Calculated properties

| crystal | symmetry | case | theory | remark | result | expt. |
|---|---|---|---|---|---|---|
| LaAlTiO₅ | C2/c, No. 15 | +3% biaxial strain parallel to (001) | DFT-r2SCAN | - | hole mass (harmonic mean over directions) 4.381 m_e; energy relative to the unstrained cell 16.87 meV/atom; mean in-plane stress, positive in tension 7.148 GPa | - |
| CaCdGa₃ | I4̄m2, No. 119 | - | DFT-PBEsol | - | bulk modulus 58 GPa | - |
| ordered Mg₀.₅Zn₂.₅Zr₂ | P4/mmm, No. 123 | - | DFT-r2SCAN | - | states at the Fermi level per eV per atom of its element (Zr 4d) 0.64; states at the Fermi level per eV per atom of its element (Zn 3d) 0.008 | - |
| C18H17N3OS | P-1 | - | r2SCAN+rVV10 | - | electrons per atom (filled shells, N 2p) 3.5; band centre from the valence band top (filled shells, N 2p) -4.76 eV; electrons per atom (filled shells, S 3p) 3.8; band centre from the valence band top (filled shells, S 3p) -3.56 eV | - |
| junction between In₀.₉₃₇₅Ga₀.₀₆₂₅As₀.₆₂₅Sb₀.₃₇₅ and InAs, coherently strained to (001)-oriented GaSb | - | - | HSE06+SOC | a layer has next to no gap | electron barrier from the first layer into the second -0.147 eV; hole barrier from the first layer into the second 0.393 eV; calculated first layer's gap 0.016 eV; calculated second layer's gap 0.263 eV | - |
| SrPrIO6 | P-31c | - | r2SCAN shifted to the HSE06 gap | 4f levels left out | onset of direct absorption at 1 per μm 4.95 eV; calculated onset above band gap 0.48 eV; onset of direct absorption at 10 per μm 5.36 eV; direct absorption at 589 nm 0.00 per μm; efficiency of an ideal solar cell 0.5 μm thick by direct absorption 0.0 % | - |
| HfRh₄Al₃ | R3̄m, No. 166 | - | DFT-r2SCAN | - | shear modulus 48.2 GPa; Young's modulus 134 GPa; Poisson ratio 0.39; density 9.74 g/cm³; hydrostatic bulk modulus 207 GPa; universal anisotropy index 4.8 | - |
| Zr5Sn3Se | P63/mcm | - | DFT-r2SCAN | - | electrons per atom (filled shells, Se 4p) 4.4; band centre from the Fermi level (filled shells, Se 4p) -5.34 eV | - |
| VPt3 | Pm-3m | - | RPA@PBEsol | doubtful: it includes the strain energy of another functional's geometry | formation energy -0.48 eV/atom | VPt3 (I4/mmm): formation enthalpy -110 kJ/mol, or -0.284 eV/atom (direct synthesis calorimetry at 1473 K) |
| CaMg₅Au₂ | Immm, No. 71 | - | DFT-r2SCAN | - | permittivity at 633 nm (ε1) -17; permittivity at 633 nm (ε2) 12 | - |
| Rh₂Zn₃ | P4/m, No. 83 | - | DFT-r2SCAN | - | volume 13.5 Å³/atom | - |
| cubic Th3P4-type titanium(IV) nitride | - | - | DFT (LDA) | - | volume 8.5 Å³/atom | - |
| RhCo₂ | Fd3̄m, No. 227 | - | MACE-MPA-0 (machine-learned potential) | without LO-TO splitting | highest zone-center phonon frequency 311 cm-1 | - |
| CdSb₂Se₂S₂ | Pnma, No. 62 | (101)-oriented surface | r2SCAN+D4 | - | surface energy 0.31 J/m2 | - |
| eulytite-type bismuth germanate | - | substitutional chlorine impurity at the oxygen site, growth conditions giving the lowest defect formation energy | r2SCAN with HSE06 band edges | further charges may be stable | formation energy with Fermi level at valence band top (charge +1) -0.48 eV; formation energy with Fermi level at valence band top (charge 0) 3.21 eV; formation energy with Fermi level at valence band top (charge -1) 5.22 eV | - |
| LaBiOSe₂ | P4/nmm, No. 129 | - | rev-vdW-DF2 | - | net magnetic moment 0.00 μB/atom | - |
| bismuth oxide | R3m, No. 160 | - | vdW-DF2 | doubtful: it relaxed to a cell whose proportions differ from the given one's by over 8% | formation energy -1.33 eV/atom | Bi2O3 (monoclinic, P21/c): formation enthalpy -574 kJ/mol (298 K) |
| Si0.375Ge0.625/Ge on Si0.125Ge0.875(001) | - | - | HSE06+SOC | - | electron barrier from the first layer into the second 0.193 eV; hole barrier from the first layer into the second -0.282 eV; calculated first layer's gap 0.796 eV; calculated second layer's gap 0.707 eV | - |
| Au4CuSi | Cmmm | on the lattice of Au4CuGa | DFT-PBEsol | - | density of states within about 0.2 eV of the Fermi level 0.321 states/eV per atom; Drude plasma energy (mean over directions) 6.980 eV; resistivity times mean free path, ρλ (mean over directions) 9.931 10⁻¹⁶ Ω m² | - |
| Rb₈Co₃O₈ | C2/m, No. 12 | - | r2SCAN+U | - | Curie Weiss temperature 6.6 K | - |
| Sc₃CO₂ | C2/m, No. 12 | - | DFT-r2SCAN | - | bulk modulus 181 GPa | - |
| BaSr₃Pd | Pm3̄m, No. 221 | - | DFT-r2SCAN | - | field gradient Vzz (Ba) 0.00 ×10²¹ V/m²; field gradient Vzz (Sr) -7.61 ×10²¹ V/m²; field gradient's asymmetry (Sr) 0.00; quadrupole coupling size (Sr) 56.1 MHz; highest NQR line (Sr) 9.35 MHz; field gradient Vzz (Pd) 0.00 ×10²¹ V/m² | - |
| GeSc2S2Te2 | Pmm2 | - | PET-OMat-S (machine-learned potential) | - | lowest optical phonon at the zone centre (negative if imaginary) -162.1 cm⁻¹ | - |
| ilmenite-type cobalt titanate | - | at a temperature of 600 K | r2SCAN+U | - | median free path (heat carriers) 21 nm; median speed (heat carriers) 3.9 km/s; median lifetime (heat carriers) 4.3 ps | - |